Formula & Space group & Case & Method & Remark & Formation energy [eV/atom] & measured \\
\hline
RbSn3As3 & Pnma & - & r²SCAN+rVV10 & - & -0.33 & - \\
Rb3Nb2AsSe11 & Cc & - & rVV10 & - & -0.72 & - \\
Ba3SiI2 & Fddd & - & DFT-r2SCAN & - & -1.43 & - \\
MoCu6 & P-1 & - & DFT-r2SCAN & - & 0.05 & - \\
Cu3AsTe4 & P63mc & - & DFT-r2SCAN & - & -0.06 & - \\
TaRu & P4/mmm & - & DFT-r2SCAN & - & -0.35 & - \\
La2S2Te & Immm & - & DFT-r2SCAN & - & -2.29 & - \\
BiPt2Te3 & P-3m1 & - & DFT-r2SCAN & - & -0.40 & - \\
LaPdGa2Si & Imm2 & - & vdW-DF3-opt2 & - & -0.73 & - \\
BaSrAu2P2 & P-3m1 & - & PBEsol+D3(BJ) & - & -0.95 & - \\
layered LiCoO2 & R-3m & - & revPBE+D3 & - & -1.50 & formation enthalpy = -679.6 kJ/mol (powder, 300 K) \\
Ir2RhCo3 & P3m1 & - & DFT-r2SCAN & - & 0.06 & - \\
VNbGe4 & C2/m & - & optB88-vdW & doubtful: it includes the strain energy of another functional's geometry & -0.12 & - \\
BaCaGe3 & Cmcm & - & DFT-r2SCAN & - & -0.62 & - \\
C12H13CsO9 & P-1 & - & r²SCAN+rVV10 & - & -0.68 & - \\
LaHg2Tl & Fm-3m & - & DFT-PBEsol & - & -0.49 & - \\
RuRh3 & P4/mmm & - & DFT-PBEsol & - & 0.01 & - \\
Mo2AsP & Pmm2 & superlattice with a 1 + 1 repeat & DFT-HSE06 & doubtful: it includes the strain energy of another functional's geometry & -0.52 & - \\
Ag2HgSiSe2S2 & C2 & - & r²SCAN+rVV10 & - & -0.35 & - \\
K3Y2InSe6 & C2/m & - & r²SCAN+rVV10 & - & -1.71 & - \\
Zr2TaAu & Pmmm & - & DFT-r2SCAN & - & -0.25 & - \\
Cu2GaBTeSe3 & P1 & - & DFT-r2SCAN & - & -0.29 & - \\
Pt4Sn & P4/m & - & DFT-r2SCAN & - & -0.28 & - \\
Zr3AlO & Cmcm & - & DFT (LDA) & doubtful: it includes the strain energy of another functional's geometry & -1.49 & - \\
In3TeSe2 & P63cm & - & r²SCAN+rVV10 & - & -0.57 & - \\
Co2Sn3 & P-3m1 & - & DFT (LDA) & - & -0.10 & - \\
SrMg4Ge3 & P4/mmm & - & DFT-r2SCAN & - & -0.46 & - \\
Ag5Au2Zn4 & C2/m & - & DFT-r2SCAN & - & -0.09 & - \\
TlHSe & P-1 & - & HSE06+D3(BJ) & - & -0.10 & - \\
Ta3NbSn & C2/c & - & DFT-r2SCAN & - & -0.01 & - \\
PdNiSn4 & P4/mmm & - & DFT (LDA) & doubtful: it includes the strain energy of another functional's geometry & -0.32 & - \\
Ti2W3 & R-3m & - & RPA@r²SCAN & - & -0.01 & - \\